Simulation summary

[r2SCAN] Pd3Zr2Mg in P4/mmm: plasma frequency = 5.06 eV, rms Fermi velocity = 5.14 ×10⁵ m/s, resistivity times mean free path = 10.6 ×10⁻¹⁶ Ω m², lowest plasma frequency = 3.97 eV, highest plasma frequency = 5.52 eV, resistivity times mean free path along best axis = 8.80 ×10⁻¹⁶ Ω m²
[PET-OMAD-S (machine-learned potential)] AlTa2C MAX phase in P6_3/mmc: volume = 14 Å³/atom
[r2SCAN] Sn2Ni2Ca in C2/m: mean Bader basin volume (Ca) = 14.7 Å³, mean Bader basin volume (Ni) = 17.0 Å³, mean Bader basin volume (Sn) = 26.1 Å³
[r²SCAN+rVV10, averaged at 300 K] InYTe3 in Ama2: mean hole mass = 0.44 mₑ
[r²SCAN+U] TlPuC2O6 in C2/c: field gradient Vzz (Tl) = -3.57 ×10²¹ V/m², field gradient's asymmetry (Tl) = 0.76, field gradient Vzz (C) = 2.82 ×10²¹ V/m², field gradient's asymmetry (C) = 0.19
[optB86b-vdW] NiGd in Cmcm: volume = 20 Å³/atom; vs observed: volume = 20.66 Å³/atom (diffraction)
[r²SCAN + spin-orbit coupling] barium hexafluoroplumbate (BaPbF6) in R-3, hole-type charge carriers (remark: The holes are so heavy that they may hop rather than move in bands, which the calculation assumes): Seebeck coefficient at 900 K (doping 1e+18 per cm³) = 964 μV/K, Seebeck coefficient at 900 K (doping 1e+19 per cm³) = 766 μV/K, Seebeck coefficient at 900 K (doping 1e+20 per cm³) = 568 μV/K, Seebeck coefficient at 900 K (doping 1e+21 per cm³) = 370 μV/K
[MACE-MPA-0 (machine-learned potential)] Rh2CuSi in P4/mmm: lowest optical phonon at the zone centre (negative if imaginary) = 108.4 cm⁻¹
[r2SCAN] BaAgScS3 in Pnma: distance to the next valence band = 0.00 eV
[r²SCAN with HSE06 band edges] 2H delafossite silver aluminum oxide, Ag-site Sr, in equilibrium with the phases into which the crystal would decompose (remark: further charges may be stable): formation energy with Fermi level in mid gap = 3.67 eV
[HSE06] P-4m2 InGaAs2(100) [zincblende (110)] on F-43m CuI(110) (remark: not checked against measurements): valence offset (film less substrate) = 0.20 eV, conduction offset (film less substrate) = -1.75 eV
[PBEsol] InAlPAs in Pmm2 (remark: without LO-TO splitting): highest zone-center phonon frequency = 399 cm-1